Values from experiment

- AlAs (F-43m, 4 K): band gap (lab-measured) 2.23 eV
- SrTiO3 (Pm-3m, an indirect gap, at a low temperature, by optical absorption, on a single crystal): band gap (lab-measured) 3.26 eV
- Ca3Ti2O7 (Cmc21, optical absorption, 300 K): band gap (lab-measured) 3.94 eV